Calculated properties

compound & symmetry & case & experiment & method & remark & energy of formation [eV per atom] \\
\hline
TiMoGe2 & P4mm & - & - & DFT (PBE) & - & -0.29 \\
ordered Al0.25In0.25Ga0.5Sb0.25As0.75 & No. 160 & 1 + 1 superlattice & - & PBE+D3(BJ) & doubtful: it includes the strain energy of another functional's geometry & -0.18 \\
TiNbSbO6 & P21/c & - & - & r2SCAN meta-GGA & - & -2.57 \\
Ho2Ni2AlB6 & No. 65 & - & - & r2SCAN meta-GGA & - & -0.67 \\
Zn3MnO4 & No. 31 & - & - & r2SCAN+U & - & -1.76 \\
YTa3Ru2 & No. 123 & - & - & r2SCAN meta-GGA & - & -0.34 \\
Ag3Sn & No. 221 & - & Ag3Sn (Pmmn): formation enthalpy = -18.76 kJ/mol (298.15 K, solid-state EMF at 327-427 K) & r2SCAN meta-GGA & doubtful: it includes the strain energy of another functional's geometry & 0.05 \\
(H3O)Ge2H2Br & No. 156 & - & - & r2SCAN+rVV10 & - & -0.37 \\
rhombohedral calcium uranate & - & - & formation enthalpy = -478.4 kcal/mol, or -3.458 eV/atom (298 K) & r2SCAN meta-GGA & - & -3.48 \\
Li2AgGe & No. 216 & - & - & MS2 & doubtful: it includes the strain energy of another functional's geometry & -0.32 \\
ordered Hf0.25Ti0.75N & No. 187 & - & - & r2SCAN meta-GGA & - & -1.80 \\
silver orthoborate-II & No. 167 & - & - & r2SCAN meta-GGA & - & -0.99 \\
sodium lutetium sulfide & No. 166 & - & - & HSE06 hybrid DFT & - & -2.01 \\
Sr2AuTaO6 & No. 87 & - & - & r2SCAN meta-GGA & - & -2.46 \\
KBaPo3 & No. 63 & - & - & r2SCAN+rVV10 & - & -1.01 \\
MoSiC2 & R3m & - & - & LAK & doubtful: it includes the strain energy of another functional's geometry & 0.27 \\
FeVMoO7 & R-3 & - & - & r2SCAN+U & - & -1.98 \\
LaCoBe2 & No. 166 & - & - & r2SCAN+rVV10 & - & 0.02 \\
B2 ZrOs & - & - & - & PET-OMAD-S (machine-learned potential) & - & -0.52 \\
Li2BeO2 & No. 45 & - & - & HSE06 hybrid DFT & - & -2.26 \\
cadmium telluride & - & - & formation enthalpy = -24.3 kcal/mol (298 K) & BLYP & - & -0.48 \\
TiTaGe2 & No. 123 & - & - & LAK & doubtful: it includes the strain energy of another functional's geometry & -0.06 \\
SrP2O6 & C2 & - & SrP2O6 (phase not stated): formation enthalpy = -2.831 eV/atom (derived from vapour pressure data, Knudsen effusion) & r2SCAN meta-GGA & - & -2.69 \\
CsV2OS2 & No. 123 & - & - & r2SCAN+rVV10 & - & -1.82 \\
Ta2TiC3 & No. 164 & - & - & SevenNet-0 (machine-learned potential) & - & -0.77 \\
A15 Zr3Au & - & - & - & DFT (PBEsol) & - & -0.39 \\
Rh2Se3 & No. 60 & - & - & r2SCAN meta-GGA & - & -0.51 \\
VMnRh2 & No. 225 & - & - & r2SCAN meta-GGA & - & -0.42 \\
UCo2Si2 & No. 139 & no spin & - & r2SCAN meta-GGA & - & -0.48 \\
Na2Fe5F12 & P-1 & - & - & r2SCAN+U & - & -2.58 \\
Zr2CuCd & Fm-3m & - & - & DFT (PBE) & - & -0.02 \\
Zn4TeCl6 & No. 186 & - & - & r2SCAN+rVV10 & - & -1.22 \\